Within r2SCAN+rVV10, TlRaVS4 (thallium radium vanadium sulfide) [P2_1/m] is found to have an absolute value of the nuclear quadrupole coupling constant of vanadium of 1.88 MHz and a highest V NQR frequency of 0.401 MHz.
Within r2SCAN meta-GGA, a neutral Co vacancy in Fe4CoGa2 [R-3m] (Co-rich) is found to have a ΔE_f without atomic relaxation of 0.88 eV and a change in net magnetic moment of -1 Bohr magnetons.
Within LAK, rock-salt AgCl [Fm-3m] is found to have a polycrystalline shear modulus G of 9.12 GPa, an effective isotropic Young modulus Y of 25.7 GPa, a ν_iso of 0.407, a C11 of 63.7 GPa, a C12 of 37.5 GPa and a C13 of 37.5 GPa. Measurements on it find a shear modulus of 8.1 GPa (rocksalt), a Young's modulus of 20 GPa, a Poisson's ratio of 0.414 (isotropic average of measured elastic constants), a C11 of 60.1 GPa (NaCl type, single crystal, 298 K) and a C12 of 36.1 GPa (cubic, single crystal, 298 K).
A Cd-site vacancy (V_{Cd}) in AgCd2InS4 (silver cadmium indium sulfide) [I-42m] was studied in HSE06 hybrid DFT (remark: further charges may be stable), where its (2+/0) CTL above the VBM equals 0.40 eV, its (2+/0) CTL below the CBM equals 1.36 eV, its (0/2-) CTL above the VBM equals 0.75 eV and its (0/2-) CTL below the CBM equals 1.01 eV.
CoPtSn2 [P-3m1] (double counting: fixed, bands: pbesol, kelvin: 600) was studied in PBEsol+DMFT at 600 K with a fixed double counting, paramagnetic, where its PM-state E_gap (DMFT) equals 0.0 eV, its DMFT mass renormalization equals 1.27, its DMFT Sommerfeld coefficient per mole of formula units equals 6.3 mJ/(mol K²), its largest long-time local moment (z component, paramagnetic DMFT) equals 0.17 Bohr magnetons and its largest instantaneous local magnetic moment along one axis from DMFT equals 1.37 Bohr magnetons.
YSc2GeC [P4/mmm] was studied in r2SCAN meta-GGA, where its ⟨V_Bader⟩(Y) equals 15.5 Å^3, its ⟨V_Bader⟩(Sc) equals 12.2 Å^3, its ⟨V_Bader⟩(Ge) equals 37.7 Å^3 and its ⟨V_Bader⟩(C) equals 17.8 Å^3.
Within r2SCAN+rVV10, BaCaMnSe3 (barium calcium manganese selenide) [Cmcm] is found to have a net spin moment of 0.00 Bohr magnetons per atom.
AlSiAsS [P3m1] was studied in r2SCAN+rVV10 and r2SCAN, where its max. thickness-shear k² equals 0.6 %, its maximum effective transverse piezoelectric coefficient e_31,f equals 0.06 C/m2 and its max. energy harvesting FoM equals 0.07 GPa.